First-principles data

Task: estimate the HSE06+SOC result for mobile electrons in Ba3SbBO3 (P63/mmc).
Answer: Seebeck coefficient at 600 K and a carrier concentration of 1e+18 cm⁻³ -730 uV/K, Seebeck coefficient at 600 K and a carrier concentration of 1e+19 cm⁻³ -532 uV/K, Seebeck coefficient at 600 K and a carrier concentration of 1e+20 cm⁻³ -336 uV/K and Seebeck coefficient at 600 K and a carrier concentration of 1e+21 cm⁻³ -153 uV/K

Q: What does HSE06 give for Al2SeO6 (P42/mnm)?
A: The calculated minimum vertical gap between the valence and conduction bands is 3.77 eV, the calculated band gap with SOC is 3.77 eV, the mass per unit volume is 4.80 g/cm3 and the signed distance to the hull of all other phases (positive above) is 58 meV atom⁻¹.

Q: What does r²SCAN give for BaRh2AsP (I4mm)?
A: The modulus of rigidity is 45.8 GPa, the Young's modulus is 117 GPa, the Poisson ratio is 0.28, the mass per unit volume is 7.23 g/cm3, the bulk modulus B is 86.3 GPa and the universal elastic anisotropy index is 0.65.

Q: What does PBEsol give for CdZnGa4O8 (R3m)?
A: The minimum optical phonon frequency ω_min at the Γ point (imaginary modes negative) is 95.91 cm⁻¹.

Task: estimate the r²SCAN result for CoPtZnAl (F-43m).
Answer: calculated energy band gap 0.00 eV

Task: estimate the r²SCAN+U shifted to the HSE06 gap result for CaVSi2O7 (C2).
Answer: direct absorption edge (α = 1 μm⁻¹) 3.30 eV, calculated absorption onset energy minus bandgap 0.24 eV, direct absorption edge (α = 10 μm⁻¹) 3.32 eV, linear absorption coefficient (direct transitions, 589 nm) 0.00 per μm and ideal PCE at 0.5 μm absorber thickness (direct transitions only) 1.4 %

Task: estimate the r²SCAN result for Sc5Ni3 (P63/mcm).
Answer: imaginary part of the interband dielectric function at 0.5 eV 98, imaginary part of the interband dielectric function at 0.75 eV 60, imaginary part of the interband dielectric function at 1 eV 42, imaginary part of the interband dielectric function at 1.25 eV 29, imaginary part of the interband dielectric function at 1.5 eV 24 and imaginary part of the interband dielectric function at 2 eV 18

Q: What does r²SCAN give for VNi4Ga (C2/m)?
A: The closest Ni–Ni contact distance is 2.44 Å, the shortest V–Ni distance is 2.46 Å and the shortest Ni–Ga distance is 2.48 Å.

Q: What does PET-OMat-S (machine-learned potential) give for Nb2Ir2SiGe (P-6m2)?
A: The heat of formation is -0.61 eV per atom.

Q: What does r²SCAN with hybrid band edges give for amorphous Hf0.6Al0.4O1.8 on GaN (remark: a learned potential made the glass)?
A: The barrier height for holes going from GaN to Hf0.6Al0.4O1.8 is 1.15 eV.

Task: estimate the r²SCAN result for Ag2ZnSn (P4/mmm).
Answer: ⟨V_Bader⟩(Ag) 18.6 Å^3, ⟨V_Bader⟩(Zn) 15.2 Å^3 and ⟨V_Bader⟩(Sn) 21.5 Å^3

Q: What does r²SCAN give for Fr2RbCuF6 (Fm-3m)?
A: The formation energy relative to the convex hull is 0.0 meV atom⁻¹, the mass per unit volume is 6.03 g/cm3 and the SOC-corrected formation energy is -2.547 eV per atom.

Task: estimate the r²SCAN result for Nb3V3B4 (Amm2).
Answer: density of electronic states at εF 0.33 per eV per atom

Q: What does HSE06 give for PtCrTaO6 (P42nm)?
A: The largest absolute integrated magnetization in any Cr atomic sphere is 2.44 Bohr magnetons.

Task: estimate the LDA+U result for copper(II) selenite (P-1) (remark: not the ground state).
Answer: maximum site-projected spin moment 0.650 Bohr magnetons
In experiments on CuSeO3 (P21/c), the ordered moment is 0.73 μB (for Cu, the larger of two copper sites' moments, at 1.5 K, by neutron diffraction, on a powder and a single crystal).

Task: estimate the PBEsol+DMFT result for Nb2AgCo3 (R-3m).
Answer: largest lasting magnetic moment of any d shell in the paramagnetic regime 0.420 Bohr magnetons, largest equal-time local magnetic moment of any d shell 1.784 Bohr magnetons and quasiparticle mass enhancement 1.476

Q: What does r²SCAN give for BaNb7O9 (P4/mmm)?
A: The ρλ product along the least favorable axis is 84.2 ×10⁻¹⁶ Ω m².

Task: estimate the r²SCAN result for marcasite-type ruthenium diarsenide (Pnnm) (at a temperature of 600 K).
Answer: intragrain lattice thermal conductivity along a for a grain size of 100 nm 11 W m⁻¹ K⁻¹, lattice thermal conductivity along the b axis within a single 100 nm grain 12 W m⁻¹ K⁻¹ and intragranular κ_lat along the c axis (grain size 100 nm) 13 W m⁻¹ K⁻¹

Q: What does r²SCAN+U give for Sr6Ca2MnFe7O24 (Cmm2)?
A: The spontaneous magnetization is 0.80 T and the P(EF) is 78 %.

Q: What does r²SCAN+U give for Fe2Ti3V(PO4)6 (P1)?
A: The shortest P–O distance is 1.50 Å, the shortest Ti–O distance is 1.86 Å, the shortest V–O distance is 1.94 Å and the shortest Fe–O distance is 2.12 Å.

Task: estimate the HSE06+D3 result for SiCl3 (R-3).
Answer: calculated energy band gap 6.40 eV

Task: estimate the r²SCAN result for BaZn2Si (Cmcm).
Answer: N(E) within ~0.2 eV of EF 0.278 states/eV per atom, Voigt–Reuss–Hill shear modulus 30.92 GPa, Hill-averaged Young's modulus 76.90 GPa, energy relative to the R3m phase -33.51 meV atom⁻¹, Poisson's ratio from the Hill-averaged bulk and shear moduli 0.244 and polycrystalline longitudinal sound velocity 4.123 km s⁻¹

Task: estimate the r²SCAN result for Cu3Nb4O11 (R-3c) (remark: the magnetic order is undecided).
Answer: total magnetic moment per atom 0.05 μ_B/atom

Q: What does r²SCAN give for TaNb3V4Al4 (Pmm2) (-0.5% biaxial strain in the (001) plane)?
A: The V/N is 15.4 Å³ per atom.